Computed values

crystal & space group & case & experiment & method & remark & result \\
\hline
strontium yttrium oxide (SrY₂O₄) & #63 & - & SrY2O4 (Pnma): thermal conductivity = 7.6 W/(m K) (polycrystal, 99% dense, 300 K, laser flash with DSC heat capacity) & r2SCAN & - & wavenumber of the lowest-lying optical phonon at the Brillouin zone centre (negative if imaginary) 53.48 1/cm; lattice thermal conductivity at room temperature, averaged over x, y and z 8.464 W m⁻¹ K⁻¹; Tr(κ_L)/3 at room temperature with zero isotopic mass variance 8.480 W m⁻¹ K⁻¹ \\
Ta3MoSi2 & Fmm2 & - & - & MACE-MPA-0 (machine-learned potential) & - & wavenumber of the lowest-lying optical phonon at the Brillouin zone centre (negative if imaginary) 85.62 1/cm \\
K₂LaO₄Y & #10 & - & - & r2SCAN+D3(BJ) & - & wavenumber of the lowest-lying optical phonon at the Brillouin zone centre (negative if imaginary) 87.21 1/cm; mean electronic dielectric constant ε_∞ 3.425; directionally averaged long-wavelength refractive index 1.851 \\
1T-platinum diselenide & #164 & +1.5% uniaxial strain along [11-20] & - & rVV10 & - & wavenumber of the lowest-lying optical phonon at the Brillouin zone centre (negative if imaginary) 146.3 1/cm \\
Mg₂Ni & #140 & - & - & PBEsol & - & wavenumber of the lowest-lying optical phonon at the Brillouin zone centre (negative if imaginary) -56.97 1/cm \\
tetragonal zinc diphosphide & - & +3% biaxial strain in the (001) plane & unstrained ZnP2 (P41212): refractive index = 3.28 (single crystal, at 632.8 nm, in the basal plane, 293 K) & r2SCAN & - & wavenumber of the lowest-lying optical phonon at the Brillouin zone centre (negative if imaginary) 58.32 1/cm; mean electronic dielectric constant ε_∞ 9.062; directionally averaged long-wavelength refractive index 3.010 \\
niobium digermanide (NbGe₂) & #139 & on the lattice of VGe2 & - & PBEsol & - & wavenumber of the lowest-lying optical phonon at the Brillouin zone centre (negative if imaginary) 208.3 1/cm \\
CaInGa2 & Cmcm & - & - & SevenNet-0 (machine-learned potential) & - & wavenumber of the lowest-lying optical phonon at the Brillouin zone centre (negative if imaginary) 49.21 1/cm \\
Cs2AgRhCl6 & P-3m1 & - & - & r2SCAN & - & wavenumber of the lowest-lying optical phonon at the Brillouin zone centre (negative if imaginary) 39.94 1/cm; mean electronic dielectric constant ε_∞ 3.144; directionally averaged long-wavelength refractive index 1.773 \\
MnPbPd₂ & #225 & - & - & AM05 & - & wavenumber of the lowest-lying optical phonon at the Brillouin zone centre (negative if imaginary) 96.32 1/cm \\
Br₄Cl₂HfNa₂ & #12 & - & - & PET-OMAD-S (machine-learned potential) & - & wavenumber of the lowest-lying optical phonon at the Brillouin zone centre (negative if imaginary) 31.51 1/cm \\
ordered Sc₀.₂₅In₀.₇₅N & #215 & - & - & MACE-MPA-0 (machine-learned potential) & - & wavenumber of the lowest-lying optical phonon at the Brillouin zone centre (negative if imaginary) 111.4 1/cm \\
Pb₂Se₄SrTl₂ & #12 & - & - & SevenNet-l3i5 (machine-learned potential) & doubtful: it relaxed to a cell whose proportions differ from the given one's by over 8% & wavenumber of the lowest-lying optical phonon at the Brillouin zone centre (negative if imaginary) 12.72 1/cm \\
IrTi₃ & #71 & - & - & HSE06 & - & wavenumber of the lowest-lying optical phonon at the Brillouin zone centre (negative if imaginary) 154.0 1/cm \\
half-Heusler MgPtSb & F-43m & -1% biaxial strain in the (110) plane & - & PET-OMat-S (machine-learned potential) & - & wavenumber of the lowest-lying optical phonon at the Brillouin zone centre (negative if imaginary) 121.9 1/cm \\
HgPbSSe & #166 & - & - & PET-MAD-S 1.6 (machine-learned potential) & - & wavenumber of the lowest-lying optical phonon at the Brillouin zone centre (negative if imaginary) -63.45 1/cm \\
AlBO₄Zn & #82 & +1.6% biaxial strain in the (001) plane & - & r2SCAN+D4 & - & wavenumber of the lowest-lying optical phonon at the Brillouin zone centre (negative if imaginary) 181.8 1/cm; mean electronic dielectric constant ε_∞ 2.985; directionally averaged long-wavelength refractive index 1.728; optical birefringence (extraordinary minus ordinary) -0.013 \\
CaP4 & P21/c & - & - & PET-MAD-S 1.6 (machine-learned potential) & - & wavenumber of the lowest-lying optical phonon at the Brillouin zone centre (negative if imaginary) 95.40 1/cm; lattice thermal conductivity at room temperature, averaged over x, y and z 5.061 W m⁻¹ K⁻¹; Tr(κ_L)/3 at room temperature with zero isotopic mass variance 5.085 W m⁻¹ K⁻¹ \\
chlorine (Cl) & #64 & at 6 GPa & - & LDA & - & wavenumber of the lowest-lying optical phonon at the Brillouin zone centre (negative if imaginary) 64.61 1/cm \\
kotulskite (palladium monotelluride) & #194 & -0.5% biaxial strain in the (0001) plane & - & PET-OMat-S (machine-learned potential) & - & wavenumber of the lowest-lying optical phonon at the Brillouin zone centre (negative if imaginary) 71.07 1/cm \\
C2FNO & P-1 & - & - & HSE06+D3 & - & wavenumber of the lowest-lying optical phonon at the Brillouin zone centre (negative if imaginary) -25.12 1/cm \\
InN₄ScY₂ & #123 & +1.5% biaxial strain in the (001) plane & - & MACE-MPA-0 (machine-learned potential) & - & wavenumber of the lowest-lying optical phonon at the Brillouin zone centre (negative if imaginary) -165.9 1/cm \\
Ca₂CdNi₂ & #71 & - & - & r2SCAN & - & wavenumber of the lowest-lying optical phonon at the Brillouin zone centre (negative if imaginary) 101.5 1/cm \\
AgGeSe₄Tl & #82 & on the lattice of AgInGeSe4 & - & r2SCAN & - & wavenumber of the lowest-lying optical phonon at the Brillouin zone centre (negative if imaginary) 41.84 1/cm \\